The element K has an electron affinity of 48 kJ/mol.

The electron affinity of Ca is 2.4 kJ/mol.

Tables give the electron affinity of Sc as 17 kJ/mol.

Ti has an electron affinity of 7.3 kJ/mol.